Simulation summary

AlSb [F-43m] / SevenNet-0 (machine-learned potential) / volume 30.2 Å³/atom; vs observed: volume 28.86 Å³/atom (diffraction)
L12 FeNi3 [Pm-3m], double counting: fixed, kelvin: 600 / PBEsol+DMFT at 600 K with a fixed double counting / magnetic ions' share of the states at the poorer edge of the gap by DMFT, taken as 0 if there is no gap or a wide band sets it 0.0 %
MgZn5O6 [P3m1], +1.6% biaxial strain in the (10-10) plane, other dimensions held / vdW-DF (remark: doubtful: the differences between the cells may be largely numerical noise or rounding) / hole mass (harmonic mean over directions) 0.698 m_e
orthorhombic K3Pd2AuH7 [Pmmm, #47], wavelength: 633, thickness: 10 / r²SCAN+rVV10, for the best-conducting or the mean polarisation / energy of the lowest plasmon for the best-conducting or the mean polarisation 3.69 eV
C54-TiSi2 / PET-OMAD-S (machine-learned potential) / shear modulus (Hill average) 101.8 GPa / Young's modulus (Hill average) 245.2 GPa / Poisson's ratio (Hill average) 0.204 / longitudinal speed of sound in a polycrystal 8.099 km/s / transverse speed of sound in a polycrystal 4.937 km/s / elastic Debye temperature 677.0 K; vs observed: shear modulus 115 GPa, Young's modulus 258.9 GPa (293 K), Poisson's ratio 0.24, longitudinal speed of sound 8.629 km/s (single crystal, Hill average of Nakamura's measured single-crystal elastic constants), transverse speed of sound 5.34 km/s (at room temperature, from the elastic constants, on a single crystal), Debye temperature 727 K (single crystal, from elastic constants, Hill average of Nakamura's measured single-crystal elastic constants)
Ba2NiWO6 [I4/mmm], no spin / r²SCAN+U / volume 13.5 Å³/atom; vs observed: Ba2NiWO6 (Fm-3m): volume 13.12 Å³/atom (diffraction)
monoclinic CaSi2H4I2 [C2/m, #12] / r²SCAN+rVV10 / net magnetic moment 0.00 μB/atom
orthorhombic NaCaYSe3 [Imm2, #44] / r²SCAN / electronic permittivity by r2SCAN 5.54
B2 YMg / GGA-PBEsol / density 3.542 g/cm³ / mean distance to the nearest neighbour 3.255 Å / lattice constant a 3.758 Å / mean distance from the Mg site to its 8 nearest neighbours 3.255 Å; vs observed: a = 3.81 Å (diffraction)
cubic NaZrReH6 [F-43m, #216] / r²SCAN / volume 8.6 Å³/atom
MgAl2Te4 [R-3m] / vdW-DF3-opt2 / formation energy -0.53 eV/atom
orthorhombic BaTl3 [Cmcm, #63] / r²SCAN / density 9.43 g/cm³ / energy above competing phases 4 meV/atom / cohesive energy 2.46 eV/atom / states at Fermi level 0.55 per eV per atom
cubic GeSn5N8 [F-43m, #216], +3% uniaxial strain along [001] / SCAN / energy relative to the unstrained cell 7.374 meV/atom / uniaxial stress, positive in tension 6.452 GPa
cubic Rb2SiI6 [Fm-3m, #225] / HSE06 with spin-orbit coupling / excess of the least direct gap over the band gap by HSE06 with spin-orbit coupling 0.00 eV / narrowing of HSE06's band gap by spin-orbit coupling 0.12 eV
rock-salt ZrB [Fm-3m] / GGA-PBEsol / volume 14.4 Å³/atom
monoclinic Cu2SiTe3 [Cc, #9] / r²SCAN / volume 26.0 Å³/atom
ilmenite-type MnVO3 [P-1, #2], double counting: following, kelvin: 600 / PBEsol+DMFT at 600 K, paramagnetic / gap of the paramagnet by DMFT 0.7 eV / paramagnet's largest lasting local moment along one axis by DMFT 4.8 μB / largest instantaneous local moment along one axis by DMFT 4.81 μB
cubic TiCoBi [F-43m, #216] / r²SCAN / hole mass (harmonic mean over directions) 0.605 m_e
YCr2Si2C [P4/mmm], no spin / r²SCAN / density 5.36 g/cm³ / cohesive energy 5.07 eV/atom / states at Fermi level 0.657 per eV per atom
cubic SnPb3Te4 [Pm-3m, #221] / GGA-PBE / shear modulus (Hill average) 24.89 GPa / Young's modulus (Hill average) 61.89 GPa / highest zone-centre vibration of the computed cell 76.14 cm⁻¹ / energy of mixing from PbTe and SnTe in the Fm-3m structure 4.320 meV/atom / Poisson's ratio (Hill average) 0.244 / longitudinal speed of sound in a polycrystal 3.133 km/s
CsCl-type ThBi / LDA / density 12.73 g/cm³ / states at Fermi level 1.15 per eV per atom
cubic BeWO4 [F-43m, #216] / GGA-PBEsol / volume 20.0 Å³/atom
B1 LaP / GGA-PBE / net magnetic moment 0.00 μB/atom
cubic Mg4Rh3Au [Im-3m, #229] / GGA-PBEsol / longitudinal speed of sound in a polycrystal 4.904 km/s / transverse speed of sound in a polycrystal 2.640 km/s / elastic Debye temperature 354.9 K
alpha′-Ag3In [Pm-3m, #221], -1.5% biaxial strain in the (001) plane, other dimensions held / GGA-PBEsol / mean distance to the nearest neighbour 2.883 Å / shortest distance from In to its first shell of neighbours 2.883 Å / longest distance from In to its first shell of neighbours 2.906 Å
Ca2InRuO6 [C2/m] / r²SCAN / largest atomic moment 1.59 μB / magnetisation 0.00 T / lead of parallel spins over the best other order -19 meV per magnetic atom
EuCO3 [Pnma] / r²SCAN / density 5.50 g/cm³ / energy above competing phases -33 meV/atom / cohesive energy 6.04 eV/atom
trigonal BeZnS2 [P3m1, #156] / WC / computed band gap 2.96 eV
HfSTe, 2D sheet, two layers, turned 180°, S over Hf / optB86b-vdW / density of states within about 0.2 eV of the Fermi level 0.226 states/eV per atom
trigonal MgZn2O3 [P3m1, #156] / PBE0 / computed band gap 3.69 eV; vs observed: MgZn2O3 (alloy, P63mc): band gap 3.99 eV (film, optical transmission)
monoclinic MnCrO2(OH)2 [Cc, #9] / PBE+U / formation energy -1.78 eV/atom
rhombohedral RbK2Au3P2 [R-3m, #166] / r²SCAN / electron mass in the lightest direction 0.30 mₑ / electron mass in the heaviest direction 0.58 mₑ / density-of-states mass of the electrons 1.11 mₑ / electrons' distance to the next band at their edge 1.21 eV / electrons' least distance to the next band, among the states near their edge 0.45 eV / hole mass in the lightest direction 0.56 mₑ